First-principles data

With r²SCAN, we obtain for Tl3Hg2ZnF9 (space group P-3m1) an average volume per atom of 17 A^3/atom.
Calculations on LaZnPO (space group P4/nmm) with r²SCAN yield an average volume per atom of 18 A^3/atom.
With r²SCAN, we obtain for Ti2ZnB2 (space group Cmmm) an average volume per atom of 11 A^3/atom.
Calculations on ZrNi2Sn2 (space group P4/nmm) with r²SCAN yield an average volume per atom of 18 A^3/atom.
With r²SCAN+rVV10, we obtain for C22H32F12N8P2Pd (space group P-1) an average volume per atom of 9 A^3/atom.
Calculations on Ba3CaTe4 (space group Cmmm) (-2% biaxial strain in the (001) plane) with optB88-vdW yield an average volume per atom of 40 A^3/atom.
With MEAM (force field), we obtain for CoPt3 (space group C2/m) (+1.2% biaxial strain in the (001) plane) an average volume per atom of 14 A^3/atom. In experiments on unstrained CoPt3 (Pm-3m), the volume is 14.06 Å³/atom (diffraction).
Calculations on RbNa2HfCl8 (space group P2/m) with r²SCAN+rVV10 yield an average volume per atom of 28 A^3/atom.
Calculations on Mn23C6 (space group Fm-3m) (1.5 GPa) with r²SCAN (remark: doubtful) yield an average volume per atom of 10 A^3/atom. As measured, Mn23C6 (Fm-3m) at ambient pressure has a volume of 10.25 Å³/atom (298 K, diffraction).
With r²SCAN, we obtain for HfTi2NiPd3As4 (space group Pm) an average volume per atom of 17 A^3/atom.
Calculations on TiVPt6 (space group P4/mmm) with r²SCAN yield an average volume per atom of 15 A^3/atom.
Calculations on Ba2PtS3 (space group Immm) with r²SCAN+rVV10 yield an average volume per atom of 27 A^3/atom.
With r²SCAN+U, we obtain for Na4NiO4 (space group P-1) an average volume per atom of 13 A^3/atom.
With r²SCAN, we obtain for Ta2Be3Al (space group P63/mmc) an average volume per atom of 12 A^3/atom.
With r²SCAN, we obtain for V6Cr5Rh (space group Immm) an average volume per atom of 13 A^3/atom.
With optB88-vdW, we obtain for RbK2H2F (space group I4/mmm) ((001) biaxial strain, ε = -0.75%) an average volume per atom of 22 A^3/atom.
Calculations on ordered AuAl0.5Ga0.5O2 (space group R-3m) with MACE-MPA-0+D3(BJ) (machine-learned potential) yield an average volume per atom of 12 A^3/atom.
Calculations on V6Cu3Ag (space group Amm2) with PET-OMat-S (machine-learned potential) yield an average volume per atom of 13 A^3/atom.
Calculations on Ca4Pt2Zn3 (space group C2/m) with r²SCAN yield an average volume per atom of 24 A^3/atom.
Calculations on Sn6GeF16 (space group C2/c) with r²SCAN+rVV10 yield an average volume per atom of 16 A^3/atom.
With r²SCAN, we obtain for PbAuAsO4 (space group P2/c) an average volume per atom of 17 A^3/atom.
With r²SCAN, we obtain for NbRhPt4 (space group Cmmm) an average volume per atom of 15 A^3/atom.
Calculations on Fe2BeP (space group Fm-3m) with r²SCAN yield an average volume per atom of 9 A^3/atom.
Calculations on Al2Cr2C3 (space group C2/m) with GGA-PBEsol yield an average volume per atom of 10 A^3/atom.